First-principles data

1. Fe5CoSn2 [Amm2]: PBE calculated band gap 0.00 eV
2. K2Tl8Se5 [P1]: r2SCAN+rVV10 calculated band gap 0.55 eV
3. Bi2ONF [Pnma]: r2SCAN+D4 calculated band gap 1.28 eV
4. LaSnPb2 [P4/mmm, no. 123]: WC calculated band gap 0.00 eV
5. CuGaI2Br2 [P-4, no. 81]: DD-r2SCANH with spin-orbit coupling calculated band gap 3.78 eV
6. NbAg2 [I4/mmm], at 9 GPa: AM05 calculated band gap 0.00 eV
7. PdCd [P4/mmm, no. 123]: r²SCAN calculated band gap 0.00 eV
8. TlCuSe [P4/nmm]: HSE06 calculated band gap 0.81 eV [lab value: TlCuSe (P4/nmm): band gap = 0.56 eV (polycrystal, doped, Arrhenius fit of Hall carrier density)]